DFT results

formula & symmetry & case & functional & remark & computed band gap [eV] & experiment \\
\hline
Ag3SbO4 & P-43n & +1% uniaxial strain along [110] & HSE12 & doubtful & 1.2 & - \\
IrMgNaH6 & F-43m & - & HSE06 & - & 4.7 & - \\
tetragonal perovskite SnSrO3 & - & P = 1.5 GPa & HSE06 & - & 3.6 & SnSrO3 (perovskite, Pnma) at ambient pressure: optical gap = 4.06 eV \\
V4Ba6SeS15 & Cc & - & HSE06 & - & 2.5 & - \\
NaAc2FeSe6 & Fm-3m & - & HSE06 & - & 0.0 & - \\
SmScO3 & Pnma & - & B3LYP & 4f levels left out & 6.5 & SmScO3 (Pnma): band gap = 5.55 eV (film, ellipsometry) \\
MoHfSnS6 & P3m1 & - & rev-vdW-DF2 & - & 0.0 & - \\
Fr2MnH5 & I4mm & - & HSE06 & - & 3.1 & - \\
InZnPd4Sc2 & R-3m & - & HSE06 & - & 0.0 & - \\
Li8SnGeO8 & Amm2 & - & DD-RSH-CAM & - & 7.1 & - \\
AlLaF6 & R-3m & - & HSE06 & - & 8.7 & - \\
ScTlTe2 & P63/mmc & - & r2SCAN+rVV10 & - & 0.3 & - \\
Sn2Pb2S3Se(10-10) surface & R-3m & 3.6 Å thick & r²SCAN & doubtful & 0.6 & - \\
C4H10O6Zn & C2/c & - & HSE06 & - & 7.0 & - \\
Bi2CuCoO6 & P21/m & - & HSE06+D3 & - & 1.5 & - \\
NbBS & R-3m & - & r2SCAN+rVV10 & - & 0.0 & - \\
CoGdC2 & Cc & - & BEEF-vdW & - & 0.0 & - \\
Cd3HgMn2Te6 & P3m1 & - & HSE06 & not the ground state & 1.1 & - \\
NbRbS2 & P63/mmc & - & HSE06 & - & 1.2 & - \\
K5AuO2Se & P4/mmm & - & GW (G0W0@HSE06) & - & 3.1 & - \\
C14H14N4O4 & P-1 & - & HSE06 & - & 3.1 & - \\
InCu2 & Cmcm & +1% (001) biaxial strain & PBEsol+D3(BJ) & - & 0.0 & - \\
Ho2O2CN2 & P-3m1 & - & HSE06 & 4f levels left out & 5.2 & - \\
Sr3SbN & P63/mmc & - & HSE06 & - & 1.5 & Sr3SbN (Pm-3m): band gap = 1.15 eV (powder, diffuse reflectance) \\
AlCuF6 & R-3 & - & HSE06 & - & 3.6 & - \\
S6O18 & R-3 & - & GW (G0W0@r2SCAN) & - & 9.7 & - \\
Ga3FeSc3Ge2 & P-62m & - & r²SCAN & - & 0.0 & - \\
Mg3Zn5Mo8O33 & Pm & - & r²SCAN & - & 3.4 & - \\
ZnAs & Cm & - & HSE06 & - & 0.0 & ZnAs (Pbca): band gap = 0.9 eV (diffuse reflectance) \\
IrIn15La15TlO48 & P1 & - & r2SCANh & - & 1.6 & - \\
C8H7SbTe2 & P21 & -1.5% (001) biaxial strain & r2SCAN+SOC & - & 0.6 & - \\
Cu8Fe2O21P4 & C2 & - & HSE06 & - & 2.4 & - \\